Simulation summary

RbCs4AuP2 [R-3m] / DFT (r2SCAN) / frequency of the lowest Γ-point optical mode (negative values denote imaginary frequencies): 28.94 cm-1
half-Heusler MgLiP / AFQMC on cohesion (against r2SCAN) / cohesive energy correction ΔE_coh from AFQMC: 0.02 eV atom⁻¹
BiSrBaF [P4/nmm] / DFT (r2SCAN) / frequency of the lowest Γ-point optical mode (negative values denote imaginary frequencies): 30.22 cm-1
CdBaTe2 [I-4m2] / DFT-PBEsol / orientationally averaged effective hole mass (harmonic average): 0.226 m_0 / polycrystalline shear modulus in the Voigt-Reuss-Hill approximation: 16.14 GPa / isotropic Young's modulus in the Voigt–Reuss–Hill (VRH) scheme: 42.45 GPa / second-order elastic constant C11: 70.73 GPa / second-order elastic constant C12: 14.49 GPa
In2Pd4MgSc [R-3m] / DFT (r2SCAN) / unscreened plasma frequency: 5.29 eV / r.m.s. Fermi speed: 7.61 ×10⁵ m/s / electrical resistivity times electron MFP: 13.8 ×10⁻¹⁶ Ω m² / minimum plasma energy ħω_p: 4.45 eV / max. plasma freq.: 5.66 eV / product of resistivity and electron mean free path along the most favourable axis: 12.2 ×10⁻¹⁶ Ω m²
PtRhCo6 [P4/mmm] / r2SCAN+SOC / magnetic anisotropy energy density: -1.03 MJ/m³ / E_MCA: -0.10 meV per magnetic atom / magnetic polarization J (spin only): 1.60 T
W3Bi17O34 [P1] / r2SCAN+U / second-order elastic constant C11: 73.4 GPa / second-order elastic constant C12: 29.7 GPa / second-order elastic constant C13: 32.1 GPa / second-order elastic constant C22: 98.7 GPa / second-order elastic constant C23: 38.2 GPa / second-order elastic constant C33: 95.2 GPa
NaAu(CN3S2)2·3H2O [P-1], (100) surface, top layer HO (out of NSHO2), then 2 H (out of N2H2), 2 N (out of N2H2), NSO (out of NSHO2) and N, from the bulk band edges / r2SCAN+rVV10 / CBM depth below vacuum: 3.6 eV
Al2GaScO6 [C2/c], at 300 K / DFT (r2SCAN) / frequency at 50% cumulative lattice thermal conductivity: 84 cm-1 / frequency at 90% cumulative lattice thermal conductivity: 251 cm-1
Si2GeSn [Cm] / BEEF-vdW (remark: without LO-TO splitting) / ω_max(Γ): 406 cm-1
K2AuSb [Cmcm], K migration by the interstitial mechanism, charge: 1, path: the easiest / HSE06 on a learned potential's paths / activation barrier for hopping: 0.04 eV
TaRuSb [F-43m] / G0W0 with spin-orbit coupling / computed band gap: 0.9 eV
Li2B6O9F2 [Cc], conduction electrons / r2SCAN+SOC / thermoelectric power (TEP) at 300 K with doping of 1e+18 per cubic centimetre: -439 μV/K / thermoelectric power (TEP) at 300 K with doping of 1e+19 per cubic centimetre: -246 μV/K / thermoelectric power (TEP) at 300 K with doping of 1e+20 per cubic centimetre: -88 μV/K / thermoelectric power (TEP) at 300 K with doping of 1e+21 per cubic centimetre: -11 μV/K
CdMgPbCl6 [P-31c] / r2SCAN shifted to the HSE06 gap+SOC / direct absorption onset at α = 1 μm⁻¹: 4.10 eV / computed absorption edge offset above Eg: 0.01 eV / direct absorption onset at α = 10 μm⁻¹: 4.30 eV / direct-transition absorption coefficient α(589 nm): 0.00 per μm / ideal solar cell efficiency for a 0.5 μm thick absorber with direct absorption only: 0.0 %
alpha-cristobalite GeO2 [P41212], +1% biaxial strain in the (110) plane / DFT-PBEsol / frequency of the lowest Γ-point optical mode (negative values denote imaginary frequencies): 68.03 cm-1 / mean high-frequency relative permittivity: 2.962 / long-wavelength index of refraction (isotropic average): 1.721; vs experimental value: unstrained GeO2 (P42/mnm): electronic permittivity 4.4 (along c); unstrained GeO2 (quartz, P3121): refractive index 1.735
Ga5CuRu4 [P4/mmm] / DFT (r2SCAN) / K: 197 GPa
Nb3Bi4LiO14 [C2/c] / DFT (r2SCAN) / computed band gap: 3.2 eV; vs experimental value: band gap 3.0 eV (UV-visible spectra)
AlGaSb2 [P-4m2], C_Sb, in the growth that favours it most / r2SCAN+rVV10 with HSE06 band edges / defect formation energy at the valence band maximum (q = 0): 2.42 eV / defect formation energy at the valence band maximum (q = -1): 2.44 eV
Ge2SeTe [Pmn21] / evGW0@PBEsol / computed band gap: 0.7 eV
PdLa4S7 [C2/m] / DFT (r2SCAN) / second-order elastic constant C46: -10.0 GPa
Ga2In2MgSr [P-3m1] / DFT (r2SCAN) / unscreened plasma frequency: 6.20 eV / r.m.s. Fermi speed: 9.10 ×10⁵ m/s / electrical resistivity times electron MFP: 12.6 ×10⁻¹⁶ Ω m² / minimum plasma energy ħω_p: 4.61 eV / max. plasma freq.: 6.86 eV / product of resistivity and electron mean free path along the most favourable axis: 10.9 ×10⁻¹⁶ Ω m²
CeTl2Br6 [R-3] / r2SCAN+rVV10 / computed smallest direct gap: 1.35 eV / computed electronic band gap Eg with SOC included: 1.26 eV
Bi2SrBa3S [Immm] / r2SCAN+rVV10 / second-order elastic constant C11: 73.9 GPa / second-order elastic constant C12: 6.0 GPa / second-order elastic constant C13: 14.9 GPa / second-order elastic constant C22: 80.2 GPa / second-order elastic constant C23: 9.6 GPa / second-order elastic constant C33: 70.7 GPa
amorphous W64Si36 / DFT (r2SCAN) (remark: a learned potential made the glass; this method failed its lab check) / total thermal conductivity λ at T = 100 K: 1.68 W/mK / total thermal conductivity λ at T = 150 K: 2.37 W/mK / total thermal conductivity λ at T = 200 K: 3.04 W/mK / total thermal conductivity λ at T = 250 K: 3.70 W/mK / total thermal conductivity λ at T = 400 K: 5.72 W/mK / total thermal conductivity λ at T = 500 K: 7.10 W/mK
FeB-type HfSi [Pnma], p-type transport / HSE06+SOC / thermoelectric power (TEP) at 300 K with doping of 1e+18 per cubic centimetre: -21 μV/K / thermoelectric power (TEP) at 300 K with doping of 1e+19 per cubic centimetre: -21 μV/K / thermoelectric power (TEP) at 300 K with doping of 1e+20 per cubic centimetre: -19 μV/K / thermoelectric power (TEP) at 300 K with doping of 1e+21 per cubic centimetre: 14 μV/K
beta-InSe / full matrix elements in PBEsol, on HSE06's bands / electron mobility calculated with full electron–phonon matrix elements: 1100 cm²/(V s)
C14H11BrO2S [P21] / r2SCAN+rVV10 / electron effective mass along [100]: 6.3 m_0
TlCs5Cl6 [C2/m] / r2SCAN+rVV10 / 1D u_rms(Cs) at 0 K: 0.054 Å / 1D u_rms(Tl) at 0 K: 0.050 Å / 1D u_rms(Cl) at 0 K: 0.073 Å
AuBiO2 [R-3m] / DFT (r2SCAN) / in-plane (ab) hole effective mass: 1.9 m_0 / effective hole mass along the crystallographic c axis: 0.70 m_0
Cd3Ag6Sb4Se9S3 [R3] / DFT (r2SCAN) / ΔEf: -0.3 eV atom⁻¹
VMgCuO4 [Cmcm], (112) surface, top layer 2 O, then O / DFT (r2SCAN) / E_surf: 0.9 J m-2
NbCu3Te2Se2 [Cmm2] / r2SCAN+rVV10 / 1D u_rms(Cu) at 0 K: 0.049 Å / 1D u_rms(Nb) at 0 K: 0.035 Å / 1D u_rms(Te) at 0 K: 0.038 Å / 1D u_rms(Se) at 0 K: 0.042 Å